Calculated properties

| formula | space group | system | lab value | method | remark | result |
|---|---|---|---|---|---|---|
| Ga0.923B0.077P | F-43m, no. 216 | random mixed crystal | - | r2SCAN | - | mixing energy 42.4 meV/atom; regular solution parameter Ω 1.195 eV per shared site; crystallographic density D_x 4.10 g/cc; excess volume relative to Vegard's law -0.1 % |
| Li2VOF4 | Cc, no. 9 | - | - | r2SCAN+U shifted to the HSE06 gap | - | n (λ = 589 nm, E nearly ⊥ ab) 1.52; b-axis refractive index at 589 nm 1.53; refractive index for 589 nm light polarised at an angle of 4° to the a-axis 1.85 |
| SrAs2Se4 | P1, no. 1 | - | - | r2SCAN+rVV10 | - | energy spacing of the two uppermost valence bands 0.51 eV |
| potassium manganese fluoride | I4/mcm, no. 140 | +3% strain applied along the [001] axis | KMnF3 (Pnma): ordered moment 4.8 μB (for Mn, give or take 0.2, at 10 K, by neutron diffraction, on a powder) | r2SCAN | not the ground state | largest single-site spin moment (m_max) 4.243 μ_B |
| cubic boron arsenide | F-43m, no. 216 | - | zone-centre LO phonon 714 cm⁻¹ (zinc blende, Raman scattering), Debye temperature 800 K (zincblende) | r2SCAN | - | maximum phonon wavenumber 737 cm-1; frequency of the highest longitudinal optical (LO) mode at the Γ point 699 cm-1; mean vibrational frequency 439 cm-1; Debye temperature from the first moment of the phonon density of states 843 K; largest frequency gap in the phonon band structure 296 cm-1; vibrational energy at 0 K 81.7 meV/atom |
| SrCr5Se8 | Cm, no. 8 | - | - | r2SCAN | - | volume dependence of the magnetic moment, ∂ln m/∂ln V 0.35; bulk modulus B 53.1 GPa |
| Mg17RhAl11 | Cm, no. 8 | - | - | r2SCAN | - | mean Bader basin volume V_Bader of Mg 7.9 Å³; mean Bader basin volume V_Bader of Rh 47.3 Å³; mean Bader basin volume V_Bader of Al 34.3 Å³ |
| Ti3AlN | Cmcm, no. 63 | - | - | r2SCAN | - | Fermi-level density of states 0.55 per eV per atom |